- Al₂B₂AsP₃ [Pm, No. 6]: DFT (LDA) calculated smallest direct gap 0.621 eV
- SiGe₃O₈ [P4̄, No. 81], under biaxial strain of +1.2% in the (001) plane: hybrid DFT (HSE06) calculated smallest direct gap 6.188 eV, energy relative to the unstrained cell 0.606 meV/atom, mean in-plane stress, positive in tension 0.503 GPa
- C₆H₁₄Se₅ [C2, No. 5], under 3 GPa pressure: HSE06+D3 calculated smallest direct gap 4.026 eV
- KBiSn₂O₆ [R3, No. 146], in the KBiTi₂O₆ lattice: DSH calculated smallest direct gap 5.756 eV, median energy of the optical transitions 10.90 eV
- Ba₂LuTaO₆ [P4/mmm, No. 123]: DFT (r2SCAN) calculated smallest direct gap 0.552 eV
- Mo₂O₂ICl₇ [P1, No. 1], under biaxial strain of -0.75% in the (100) plane: hybrid DFT (HSE06) calculated smallest direct gap 1.240 eV
- Mg2NiO4 [Cmmm], on the lattice of Mg2PdO4: hybrid DFT (HSE06) calculated smallest direct gap 2.833 eV, hole mass (harmonic mean over directions) 2.056 m_e
- Cs₃PS₄ [I4̄3m, No. 217]: AM05 calculated smallest direct gap 2.659 eV
- Sc₂Se₃, two-dimensional structure: GLLB-SC calculated smallest direct gap 3.427 eV
- Na₄LiI₅(100) surface [Immm, No. 71], film thickness 4.4 Å: optB88-vdW calculated smallest direct gap 3.871 eV
- CsRbHOCl [P1], +1.5% biaxial strain in the (001) plane, other dimensions held: HISS calculated smallest direct gap 5.557 eV, energy relative to the unstrained cell 1.585 meV/atom, mean in-plane stress, positive in tension 0.567 GPa
- Si₂H₂Cl₄ [P2₁/c, No. 14], +1.5% strain along [001], no Poisson relaxation: RS-DDH calculated smallest direct gap 7.491 eV
- GaAl2B2N5 [Imm2], at 4 GPa: r2SCAN0 calculated smallest direct gap 5.241 eV
- chalcopyrite MgSiAs₂, +3% (001) biaxial strain, out-of-plane dimension fixed: B3PW91 calculated smallest direct gap 2.212 eV, energy relative to the unstrained cell 18.26 meV/atom, mean in-plane stress, positive in tension 3.965 GPa [expt.: unstrained MgSiAs2 (I-42d): band gap 1.83 eV]
- SiBr4 [C2/c], at 8 GPa: HSE06+D3 calculated smallest direct gap 5.386 eV, hole mass (harmonic mean over directions) 1.172 m_e
- SO₂ [Aea2, No. 41], uniaxial strain ∥ [010]: -1%: HSE06+D3 calculated smallest direct gap 5.188 eV, hole mass (harmonic mean over directions) 2.011 m_e, energy relative to the unstrained cell 0.130 meV/atom, uniaxial stress, positive in tension -0.093 GPa
- Sn₂Ge₂SeTe₃ [Pm, No. 6], uniaxial strain ∥ [010]: +0.8%: r2SCAN0 calculated smallest direct gap 1.587 eV
- K₂LiAs [Cmcm, No. 63]: DFT (LDA) calculated smallest direct gap 0.803 eV
- BiSb₃Te₆(010) surface [P2₁/m, No. 11], film thickness 4.3 Å: HISS calculated smallest direct gap 1.772 eV [expt.: bulk BiSb3Te6 (alloy, R-3m): band gap 0.17 eV (FTIR absorption edge)]
- luzonite-type InGa₃P₄ [P4̄3m, No. 215]: hybrid DFT (HSE06) calculated smallest direct gap 2.060 eV
- AgAlS₂ [C2/c, No. 15]: v2-sregTM calculated smallest direct gap 2.519 eV [expt.: AgAlS2 (I-42d): band gap 3.13 eV (single crystal, room-temperature gap)]
- zinc-blende CdSe [F4̄3m, No. 216], uniaxial strain ∥ [111]: +3%: PBEsol+SOC calculated smallest direct gap 0.205 eV [expt.: unstrained CdSe (sphalerite, F-43m): band gap 1.7 eV (300 K, direct)]
- Bi₂TeO₆ [Cmce, No. 64], under biaxial strain of -3% in the (100) plane: GAM calculated smallest direct gap 1.547 eV
- RbZnAlBr₆ [P312, No. 149]: hybrid DFT (HSE06) calculated smallest direct gap 4.686 eV, shear modulus (Hill average) 7.20 GPa, Young's modulus (Hill average) 18.86 GPa, elastic constant C11 38.10 GPa, elastic constant C12 16.82 GPa, elastic constant C13 8.97 GPa